{"compound": "iron digermanide", "space_group": "Fmmm, orthorhombic", "system": "+2% biaxial strain in the (110) plane", "method": "CHGNet 0.3.0 (machine-learned potential)", "volume [Å³/atom]": 14.6}
{"compound": "B2 ZrRu", "method": "DFT (r2SCAN)", "share of sunlight that a flat surface absorbs [%]": 45, "plasmonic quality −ε1/ε2 at 633 nm": 0.00, "reflectance at 633 nm [%]": 54, "transmittance of daylight through a film 10 nm thick [%]": 22, "contrast of the reflectance between polarisations at 633 nm [points]": 0, "mean ε2 of the transitions between bands from 800 to 2500 nm": 29.4}
{"compound": "zinc-blende SiGe", "space_group": "F4̄3m, cubic", "system": "+1% biaxial strain in the (001) plane", "method": "GW (G0W0 from PBEsol)", "theoretical smallest direct gap [eV]": 2.330}
{"compound": "Sc2C", "space_group": "P-3m1", "method": "SevenNet-0 (machine-learned potential)", "volume [Å³/atom]": 18.0}
{"compound": "Bi₃CrO₆", "space_group": "P2₁/m, monoclinic", "method": "r2SCAN+U", "energy of formation [eV/atom]": -1.57}
{"compound": "rubidium germanium chloride", "space_group": "Pc, monoclinic", "method": "r2SCAN+rVV10", "energy of formation [eV/atom]": -1.55}
{"compound": "SrIF", "space_group": "P4/nmm", "method": "HSEsol", "theoretical least direct gap [eV]": 5.46, "theoretical band gap with spin-orbit coupling [eV]": 5.09, "density [g/cm³]": 4.90, "energy above competing phases [meV/atom]": -40}
{"compound": "Li5Hg2As3Se12", "space_group": "P-4", "method": "DFT (r2SCAN)", "density [g/cm³]": 4.74, "energy above competing phases [meV/atom]": 88, "cohesive energy [eV/atom]": 2.67}
{"compound": "calcium superoxide", "space_group": "Cmmm, orthorhombic", "method": "DFT (r2SCAN)", "density [g/cm³]": 2.53, "energy above competing phases [meV/atom]": 163, "cohesive energy [eV/atom]": 3.83}
{"compound": "AgCd₄P₃", "space_group": "I4̄m2, tetragonal", "system": "temperature: 300", "method": "PET-OMAD, anharmonic (SCPH) (on a structure that the potential relaxed and DFT didn't)", "lowest static frequency in the superlattice at 300 K by SCPH in a learned potential [cm⁻¹]": 9, "static frequency of the softest mode that doubles the cell at 300 K by SCPH in a learned potential [cm⁻¹]": 9, "static frequency of the lowest optical mode at Γ, if it's polar, at 300 K by SCPH in a learned potential [cm⁻¹]": 14, "anharmonicity σ at 300 K by SCPH in a learned potential": 0.39, "vibrational free energy at 300 K by SCPH in a learned potential [meV per atom]": -50.1, "temperature from which it is stable by SCPH in a learned potential [K]": 0.0}
{"compound": "WPo₃O₉", "space_group": "P6₃, hexagonal", "method": "r2SCAN, of the electrons alone, at long wavelengths", "birefringence": 0.071, "refractive index": 2.584}
{"compound": "BaCrSi₄O₁₀", "space_group": "P4/ncc, tetragonal", "method": "r2SCAN+U", "density [g/cm³]": 3.33, "energy above competing phases [meV/atom]": 1}
{"compound": "K₂SiTeO₆", "space_group": "R3, rhombohedral", "method": "hybrid DFT (HSE06)", "theoretical band gap [eV]": 5.07}
{"compound": "MgSiH₆", "space_group": "R3̄, rhombohedral", "method": "DFT (r2SCAN)", "volume [Å³/atom]": 8.5}
{"compound": "GeMoN₂S", "space_group": "P3m1, trigonal", "method": "DFT (r2SCAN)", "theoretical least direct gap [eV]": 1.93}
{"compound": "Pd", "space_group": "Fm-3m", "system": "at 6 GPa", "expt.": "Pd (Fm-3m) at ambient pressure: volume = 14.75 Å³/atom (diffraction)", "method": "GFN1-xTB (tight binding)", "volume [Å³/atom]": 15.3}